Computed values

We ran HSE06 hybrid DFT on a random alloy of B0.967Ga0.033P in P63mc and found that its calculated band gap with spin-orbit coupling is 1.71 eV, its least direct gap at the points calculated is 4.19 eV and its calculated gap bowing is 0.90 eV.

When monoclinic Sr2OCN2 in C2/c is calculated with HSE06 hybrid DFT, the calculated least direct gap is 4.83 eV.

We ran r2SCAN+rVV10 on monoclinic IrNa3Cl7 in Cm and found that its other spins edge below the valence band top is 0.17 eV and its other spins edge above the conduction band bottom is 2.26 eV.

When trigonal GaRb2AgF6 in P-3m1 is calculated with DFT (PBEsol), the volume is 18.8 Å³/atom.

We ran r2SCAN meta-GGA on a-Ti0.55Ge0.45O2 (remark: a learned potential made the glass) and found that its static dielectric constant is 16.051.

We ran r2SCAN meta-GGA on tetragonal Zn12Sc in I4/mmm (remark: metallic, and in good metals electrons carry most of the heat) and found that its electronic thermal conductivity by Wiedemann Franz at 300 K is 69 W/(m K), its bulk over shear modulus is 1.68, its longitudinal sound speed is 4.93 km/s, its transverse sound speed is 2.84 km/s, its mean sound speed is 3.15 km/s, its Debye temperature is 383 K and its minimum lattice thermal conductivity is 0.98 W/(m K).

Experimentally, Cr2Se3 (R-3) has a volume of 19.49 Å³/atom (diffraction). When trigonal Cr2Se3 in P-31c is calculated with r2SCAN meta-GGA, the volume is 20.5 Å³/atom.

When trigonal NaInB2F8 in P-3 is calculated with r2SCAN meta-GGA, the nearest neighbours (B–F) is 1.40 Å, the nearest neighbours (Na–F) is 2.27 Å and the nearest neighbours (In–F) is 3.01 Å.

As measured, BiBa2SbO6 (C2/m) has a volume of 15.54 Å³/atom (diffraction). When monoclinic BiBa2SbO6 is calculated with r2SCAN+D3(BJ)-ATM+SOC, the volume is 15.6 Å³/atom.

We ran strained cells' stresses (r2SCAN) on orthorhombic ordered Cd0.5Zn0.5AsP in C2221 (temperature: 600, bands: hse06, carriers: electrons, doping: 19) and found that its longitudinal modulus, as AMSET was given it is 94 GPa.

We ran DFT (PBEsol) on tetragonal Mg4O3S in I-42m (at a pressure of 12 GPa) (remark: without LO-TO splitting) and found that its highest zone-center phonon frequency is 605 cm-1.

When hexagonal ZnNiTa in P-62m is calculated with r2SCAN meta-GGA, the states at Fermi level with spin-orbit coupling is 0.46 per eV per atom and the cohesive energy with spin-orbit coupling is 4.71 eV/atom.

We ran r2SCAN meta-GGA on MgScO(BO3) in Pmc21 (remark: signs depend on the cell's orientation) and found that its Pockels coefficient (r33) is -2.21 pm/V, its Pockels coefficient (r51) is 0.98 pm/V, its Pockels coefficient (r42) is -0.87 pm/V, its Pockels coefficient (r13) is 0.81 pm/V and its Pockels coefficient (r23) is -0.21 pm/V.

In experiments on BaTe (Fm-3m) at ambient pressure, the volume is 42.62 Å³/atom (diffraction). When hexagonal BaTe in P63/mmc (at a pressure of 1.5 GPa) is calculated with DFT-LDA, the volume is 39.6 Å³/atom.

We ran r2SCAN+U on tetragonal PaCr2SbO8 in I-4m2 and found that its nearest neighbours (Cr–O) is 1.76 Å, its nearest neighbours (Pa–O) is 2.25 Å and its nearest neighbours (Sb–O) is 2.29 Å.

When a-Sb0.11Se0.82S0.07 is calculated with r2SCAN+rVV10, the density is 4.404 g/cm³ and the mean bond length is 2.431 Å.